Calculated properties

compound  space group  case  functional  remark  result  experimental value
RhPd5Sn2  Pbam  -  r2SCAN  -  Im ε_inter at ħω = 3 eV 14; Im ε_inter at ħω = 5 eV 5.6  -
Mg2AgBi  P4/mmm  -  r2SCAN  -  Fermi-level DOS projected onto Ag 4d orbitals (per eV per Ag atom) 0.028; Fermi-level DOS projected onto Bi 6s orbitals (per eV per Bi atom) 0.020; Fermi-level DOS projected onto Bi 6p orbitals (per eV per Bi atom) 0.49  -
lead diselenide (PbSe2)  I4/mcm, no. 140  pressure: 0.5 GPa  PBEsol  -  lowest optical-branch frequency at the BZ center (negative for an imaginary mode) -48.29 cm^-1  -
LiTaSiO5  C2/c, no. 15  -  r2SCAN  -  volume 11.9 Å³/atom  LiTaSiO5 (P21/c): volume = 11.91 Å³/atom (diffraction)
Y6NiSn2  P-62m, no. 189  -  PBEsol+DMFT  -  maximum long-time d-shell magnetic moment in the paramagnetic phase 0.053 Bohr magnetons; max. instantaneous d moment 1.039 Bohr magnetons  -
ErSb  Pm-3m  -  HSE06  4f levels left out  calculated band gap E_g 0.00 eV  -
Co4Rh3  I4/mmm, no. 139  -  r2SCAN  -  shortest Co–Co distance 2.47 Å; d_NN(Co–Rh) 2.58 Å  -
ZnHfN2  P3m1, no. 156  -  r2SCAN  -  E_form -1.17 eV per atom  -
Sc3CuSiS7  P6_3, no. 173  [1-100]–[11-20] shear strain: +1.12%  PBEsol  -  calculated band gap E_g 1.53 eV  -
LaGe5  Immm, no. 71  -  r2SCAN  -  real relative permittivity (n² − k²) at 633 nm -10; ε″(633 nm) 32  -
Sc2Zn3Sn3  Pmmm  -  r2SCAN  -  B_0 75 GPa  -
La2PtAu3Ga4  P-4m2  -  r2SCAN  -  shear modulus of elasticity 30.4 GPa; Young modulus 83.4 GPa; Poisson ratio (ν) 0.37; theoretical density 10.9 g/cm3; incompressibility K 106 GPa; universal elastic anisotropy (A_U) 0.54  -
CaSc2Pt3  P4/mmm, no. 123  -  PBEsol  -  near-Fermi-level density of states (DOS, window half-width ≈ 0.2 eV) 0.542 states/eV per atom; modulus of rigidity (Hill average) 36.95 GPa; Young's modulus E in the Hill approximation 99.87 GPa; C11 139.5 GPa; C12 107.0 GPa; C13 88.39 GPa  -
IrCo3Al4  P4/mmm  -  r2SCAN+rVV10  -  volume 11.8 Å³/atom  -
Na4OIBr  I4mm  -  r2SCAN  -  E(VB) − E(VB−1) 0.00 eV  -
Pd2RuSe2  Ibam  -  r2SCAN  -  reflectivity (450 nm) 54 %; reflectivity (550 nm) 54 %; reflectivity (633 nm) 53 %; reflectivity (650 nm) 53 %  -
Ba3LaFe2O9  P-3m1, no. 164  -  r2SCAN+U  -  electric field gradient V_zz at La -4.79 ×10²¹ V/m²; quadrupole asymmetry parameter for lanthanum 0.00; magnitude of the La quadrupole coupling constant 23.9 MHz; highest pure quadrupole resonance frequency of lanthanum 5.12 MHz; electric field gradient V_zz at Fe 0.69 ×10²¹ V/m²; quadrupole asymmetry parameter for iron 0.00  -
Mg3ZnO4  Cm, no. 8  Al_Mg defect, at (0.25, 0, 0.92), Wyckoff 2a  DD-RSH-CAM  further charges may be stable  transition level ε(0/1+) measured from the VBM 6.29 eV; donor ionization energy (0/1+) 0.11 eV  -
TiGeSe  P4/nmm, no. 129  -  r2SCAN  -  E_form -0.86 eV per atom  -
cubic nickel diphosphide  Pa-3, no. 205  -  r2SCAN  -  first moment of the normalized nickel partial phonon density of states 263 cm^-1; first moment of the normalized phosphorus partial phonon density of states 333 cm^-1  -
orthorhombic Cu3AsS4(1 1 0)  -  outermost layer CuS, subsurface CuS and CuS, from the bulk band edges  r2SCAN  -  surface electron affinity χ 4.73 eV  -
La2Pd2O5  P4_2/m, no. 84  Zr_La defect  HSE06  further charges may be stable  transition level ε(0/1+) measured from the VBM 2.32 eV; donor ionization energy (0/1+) 0.55 eV  -
TaNiRhCu  I-4m2, no. 119  -  r2SCAN  -  free-carrier plasma energy without interband screening 4.78 eV; minimum unscreened plasma energy over polarizations 4.12 eV; lowest plasmon frequency 10.93 eV; solar absorptivity of the opaque material 44 %; T_lum (film thickness 10 nm) 16 %; hyperbolic window width 0.03 eV  -
Ac2NHTe  I-4m2, no. 119  -  r2SCAN  -  electric field gradient V_zz at Ac -36.2 ×10²¹ V/m²; quadrupole asymmetry parameter for actinium 0.32; electric field gradient V_zz at N -0.41 ×10²¹ V/m²; quadrupole asymmetry parameter for nitrogen 0.00; magnitude of the N quadrupole coupling constant 0.205 MHz; highest pure quadrupole resonance frequency of nitrogen 0.153 MHz  -
RuCo6  C2/m, no. 12  biaxial ε_∥ = -0.5%, (100) plane  PBEsol  -  unit-cell edge length a 7.893 Å; lattice constant b 3.485 Å; unit-cell edge length c 5.525 Å; theoretical density 10.03 g/cm3; mean nearest-neighbour (NN) spacing 2.434 Å; minimum first-shell distance around Co 2.413 Å  -
chalcopyrite BeSnP2  -  -  r2SCAN  -  electron effective mass m_n* (density of states) 0.79 m_0; 300 K effective density of conduction-band states N_C 1.8e+19 cm⁻³; gap to the next-higher conduction band 0.12 eV; effective mass of holes 0.36 m_0; m_h* (DOS) 0.87 m_0; valence-band effective DOS at room temperature 2.1e+19 cm⁻³  -
zinc aluminum selenide (ZnAl2Se4)  I-4, no. 82  Se_Al defect, at (0, 0, 0.5) on the 2b Wyckoff position  r2SCAN with HSE06 band edges  further charges may be stable  transition level ε(0/1+) measured from the VBM 1.15 eV; donor ionization energy (0/1+) 2.15 eV; acceptor ionization energy (1-/0) 1.77 eV; transition level ε(1-/0) measured down from the CBM 1.53 eV; transition level ε(2-/1-) measured from the VBM 2.70 eV; transition level ε(2-/1-) measured down from the CBM 0.60 eV  -
HfZn5  Cmmm, no. 65  -  PBEsol  -  B_0 107 GPa  -
rhodium (Rh)  P6_3/mmc, no. 194  -  r2SCAN  -  mean imaginary dielectric constant ε₂ due to interband transitions at wavelengths of 800 to 2500 nm 98  -
CuInZrSe3  Cmcm, no. 63  -  r2SCAN with spin–orbit coupling  The undoped crystal's own electrons and holes change the coefficient by 10 μV/K or more up to 10¹⁹ per cm³ at 600 K and up to 10²⁰ at 900 K, and the second set's often at heavier doping and lower temperature too. Those values hang on the gap, and on giving electrons and holes the same relaxation time. r2SCAN usually makes a gap too narrow. HSE06 gives these bands a gap of 0.78 eV  relaxation-time-normalized electrical conductivity of the undoped crystal at room temperature 0.00044 ×10¹⁸ per Ω m s; relaxation-time-normalized electrical conductivity of the undoped crystal at 600 K 0.11 ×10¹⁸ per Ω m s; relaxation-time-normalized electrical conductivity of the undoped crystal at 900 K 0.90 ×10¹⁸ per Ω m s  -
Cs2Pt3NpS6  Fmmm, no. 69  -  r2SCAN+rVV10  -  electron effective mass m_n* (density of states) 11 m_0; 300 K effective density of conduction-band states N_C 8.6e+20 cm⁻³; CB1–CB2 separation within the CBM spin channel 0.09 eV; effective mass of holes 4.1 m_0; m_h* (DOS) 7.4 m_0; valence-band effective DOS at room temperature 5.1e+20 cm⁻³  -
BaV(BO3)2  R-3  -  HSE06  -  high-frequency dielectric constant 3.81; refr. index 1.95; optical birefringence 0.243; reflectance R (hν < E_g) 0.104; electronic dipole polarizability 13.6 Å³ per formula unit  -